Computed values

crystal	symmetry	case	method	remark	top optical phonon [cm⁻¹]	lab value
SnZrSr<sub>2</sub>O<sub>6</sub>	Fm-3m, cubic	-	r²SCAN	has imaginary modes; without LO-TO splitting	842	-
Pb<sub>2</sub>BaO<sub>3</sub>	Immm, orthorhombic	-	Hartree-Fock+SOC	without LO-TO splitting	334	-
BS	Fmm2, orthorhombic	on the lattice of BSe	SevenNet-0+D3(BJ) (machine-learned potential)	doubtful: it relaxed to a cell whose proportions differ from the given one's by over 8%; without LO-TO splitting	721	unstrained BS (rhombohedral, gamma-GaS type, R-3m): highest zone-centre phonon 1047 cm⁻¹ (powder, 300 K, Raman spectroscopy)
VMnGa	I4mm	-1.5% uniaxial strain along [001]	LDA	without LO-TO splitting	353	-
ZrAl3-type InPd<sub>3</sub>	I4/mmm, tetragonal	-	PET-OMat-S (machine-learned potential)	without LO-TO splitting	193	-
MgAgYF<sub>6</sub>	P4<sub>2</sub>nm, tetragonal	-	r²SCAN	without LO-TO splitting	538	-
SnMn<sub>3</sub>Ge<sub>2</sub>	P6/mmm, hexagonal	-	r²SCAN	without LO-TO splitting	291	-
ordered Zn<sub>0.25</sub>Hg<sub>0.75</sub>S	R3m, rhombohedral	-	MACE-MPA-0 (machine-learned potential)	without LO-TO splitting	290	-
Ir<sub>2</sub>Y<sub>5</sub>O<sub>12</sub>	C2/m, monoclinic	-	r²SCAN	without LO-TO splitting	717	-
AgZnPdF6	C2/c	-	r²SCAN	without LO-TO splitting	519	-
Na2SrPbCl6	R3	-	r²SCAN	without LO-TO splitting	221	-
InCu<sub>2</sub>LaO<sub>4</sub>	P-3m1, trigonal	+3% biaxial strain in the (0001) plane	vdW-DF-C09	without LO-TO splitting	687	-
Ti2CO	R3m	-	PET-OMAD-S (machine-learned potential)	without LO-TO splitting	721	-
NbCaF<sub>6</sub>	C2/m, monoclinic	-	r²SCAN	without LO-TO splitting	643	-
NbTiSi	P-62m, hexagonal	-	GGA-PBEsol	without LO-TO splitting	488	-
Na<sub>2</sub>Ca<sub>2</sub>SbBi	P4mm, tetragonal	-	SevenNet-0 (machine-learned potential)	without LO-TO splitting	180	-
In<sub>4</sub>RhIrSr<sub>2</sub>	Amm2, orthorhombic	-	r²SCAN	without LO-TO splitting	159	-
L10 AlMn	-	+1% uniaxial strain along [100]	GGA-PBEsol	without LO-TO splitting	343	-
KAcFeH6	P3m1	-	GGA-PBEsol	without LO-TO splitting	1674	-
MnCN<sub>2</sub>	R-3m, rhombohedral	-	r²SCAN	without LO-TO splitting	2057	-
AgCsF<sub>5</sub>	C2/m, monoclinic	on the lattice of FrAgF5	GGA-PBEsol	without LO-TO splitting	594	-
MnPb<sub>2</sub>TeO<sub>6</sub>	Fm-3m, cubic	-	r2SCAN+U	has imaginary modes; without LO-TO splitting	692	-
Ga<sub>2</sub>PtRh<sub>3</sub>	P2/m, monoclinic	-	HSE	without LO-TO splitting	248	-
BeMg<sub>4</sub>Si<sub>10</sub>O<sub>25</sub>	P2/c, monoclinic	-	r²SCAN	without LO-TO splitting	1226	-
Ga2TeSSe	Cc	-	r²SCAN	without LO-TO splitting	353	-
PtCaSr<sub>3</sub>O<sub>6</sub>	R-3c, rhombohedral	-	r²SCAN	without LO-TO splitting	595	-
AgBa<sub>3</sub>F<sub>7</sub>	Cmcm, orthorhombic	-	r²SCAN	has imaginary modes; without LO-TO splitting	337	-
scheelite NbLuO<sub>4</sub>	I4<sub>1</sub>/a, tetragonal	+0.5% biaxial strain in the (001) plane	GGA-PBEsol	without LO-TO splitting	778	-
GeIrSe	P2<sub>1</sub>, monoclinic	-	r²SCAN	without LO-TO splitting	309	-
Al<sub>6</sub>As<sub>5</sub>Sb	P3m1, trigonal	-	GGA-PBEsol	without LO-TO splitting	381	-
Nb<sub>3</sub>Se<sub>4</sub>	P6<sub>3</sub>/m, hexagonal	-	r²SCAN	without LO-TO splitting	296	-
SrBF<sub>5</sub>	C2/c, monoclinic	-	r²SCAN	has imaginary modes; without LO-TO splitting	1102	-